Calculated properties

At the r2SCAN+rVV10 shifted to the HSE06 gap level, Cs3Tl2NpCl9 in P-3m1 shows a static refractive index n(0) of 1.84, an electronic contribution to the dielectric constant of 3.40, a real refractive index (589 nm) of 1.88, a long-wavelength birefringence of 0.015, a birefringence at 589 nm of 0.147 and a threshold energy for direct absorption of 1 per micrometer of 1.73 eV.
At the r2SCAN shifted to the HSE06 gap level, Na4Ga3Si3O12Cl in No. 218 shows a static refractive index n(0) of 1.52, an electronic contribution to the dielectric constant of 2.30, a real refractive index (589 nm) of 1.53, an Abbe no. of 61, a threshold energy for direct absorption of 1 per micrometer of 6.54 eV and a calculated onset–gap separation (E_onset − E_gap) of 0.52 eV.
According to r2SCAN shifted to the HSE06 gap, CaWO4 in No. 36 has a static refractive index n(0) of 2.16, an electronic contribution to the dielectric constant of 4.68, a real refractive index (589 nm) of 2.24, a long-wavelength birefringence of 0.050, a birefringence at 589 nm of 0.061 and an Abbe no. of 20. Measurements on CaWO4 (scheelite, I41/a) find a refractive index of 1.92 (at 589 nm, mean index), an electronic permittivity of 3.75 (along c) and a size of the birefringence of 0.017 (at 589 nm).
At the r2SCAN shifted to the HSE06 gap level, RbAg2Pb2F7 in Immm shows a static refractive index n(0) of 1.77, an electronic contribution to the dielectric constant of 3.14, a real refractive index (589 nm) of 1.81, a long-wavelength birefringence of 0.051, a birefringence at 589 nm of 0.060 and an Abbe no. of 26.
At the r2SCAN+U shifted to the HSE06 gap level, Ba2TiVO6 in I4/mmm shows a static refractive index n(0) of 2.32, an electronic contribution to the dielectric constant of 5.38, a real refractive index (589 nm) of 2.43, a long-wavelength birefringence of 0.071, a birefringence at 589 nm of 0.090 and a threshold energy for direct absorption of 1 per micrometer of 3.20 eV.
At the r2SCAN+U shifted to the HSE06 gap level, Ag2NiFeF7 in Imma shows a static refractive index n(0) of 1.66, an electronic contribution to the dielectric constant of 2.76, a real refractive index (589 nm) of 1.70, a long-wavelength birefringence of 0.036, a birefringence at 589 nm of 0.049 and a threshold energy for direct absorption of 1 per micrometer of 2.66 eV.
According to r2SCAN+rVV10 shifted to the HSE06 gap, C26H36N2O10Zn in No. 5 has a static refractive index n(0) of 1.65, an electronic contribution to the dielectric constant of 2.72, a real refractive index (589 nm) of 1.68, a long-wavelength birefringence of 0.196, a birefringence at 589 nm of 0.220 and an Abbe no. of 32.
At the r2SCAN+rVV10 shifted to the HSE06 gap level, ordered CdSe0.75S0.25 in No. 31 shows a static refractive index n(0) of 2.42, an electronic contribution to the dielectric constant of 5.87, a real refractive index (589 nm) of 2.65, a long-wavelength birefringence of 0.011, a birefringence at 589 nm of 0.038 and a threshold energy for direct absorption of 1 per micrometer of 1.76 eV. Measurements on CdSe0.75S0.25 (alloy, P63mc) find a refractive index of 2.38 (film, transmission).
According to r2SCAN shifted to the HSE06 gap, LiAuF4 in No. 15 has a static refractive index n(0) of 1.65, an electronic contribution to the dielectric constant of 2.71, a real refractive index (589 nm) of 1.67, a long-wavelength birefringence of 0.159, a birefringence at 589 nm of 0.172 and an Abbe no. of 42.
At the r2SCAN+rVV10 shifted to the HSE06 gap level, NH4(H2O2)F in No. 62 shows a static refractive index n(0) of 1.45, an electronic contribution to the dielectric constant of 2.10, a real refractive index (589 nm) of 1.46, a long-wavelength birefringence of 0.097, a birefringence at 589 nm of 0.100 and an Abbe no. of 91.
According to r2SCAN shifted to the HSE06 gap, Sr3La2PuN6 in C2/m has a static refractive index n(0) of 2.75, an electronic contribution to the dielectric constant of 7.54, a real refractive index (589 nm) of 2.95, a long-wavelength birefringence of 0.235, a birefringence at 589 nm of 0.416 and a threshold energy for direct absorption of 1 per micrometer of 1.56 eV.
At the r2SCAN shifted to the HSE06 gap level, GdSiO3(OH) in No. 14 shows a static refractive index n(0) of 1.71, an electronic contribution to the dielectric constant of 2.93, a real refractive index (589 nm) of 1.73, a long-wavelength birefringence of 0.049, a birefringence at 589 nm of 0.050 and an Abbe no. of 71.
According to r2SCAN+U shifted to the HSE06 gap, Bi2CoGaO6 in No. 8 has a static refractive index n(0) of 2.29, an electronic contribution to the dielectric constant of 5.25, a real refractive index (589 nm) of 2.40, a long-wavelength birefringence of 0.078, a birefringence at 589 nm of 0.106 and a threshold energy for direct absorption of 1 per micrometer of 2.99 eV.
According to r2SCAN shifted to the HSE06 gap, TlInCr2O8·2H2O in C2/m has a static refractive index n(0) of 2.05, an electronic contribution to the dielectric constant of 4.21, a real refractive index (589 nm) of 2.15, a long-wavelength birefringence of 0.099, a birefringence at 589 nm of 0.113 and an Abbe no. of 12.
According to r2SCAN+rVV10 shifted to the HSE06 gap, YCuTe2 in P-421m has a static refractive index n(0) of 3.11, an electronic contribution to the dielectric constant of 9.67, a real refractive index (589 nm) of 3.96, a long-wavelength birefringence of 0.135, a birefringence at 589 nm of 0.367 and a threshold energy for direct absorption of 1 per micrometer of 1.70 eV.
At the r2SCAN shifted to the HSE06 gap level, tetragonal RbH2PO4 shows a static refractive index n(0) of 1.52, an electronic contribution to the dielectric constant of 2.32, a real refractive index (589 nm) of 1.53, a long-wavelength birefringence of 0.041, a birefringence at 589 nm of 0.041 and an Abbe no. of 86. Experiment gives RbH2PO4 (I-42d) a refractive index of 1.4775 (at 632.8 nm, along c, 298 K).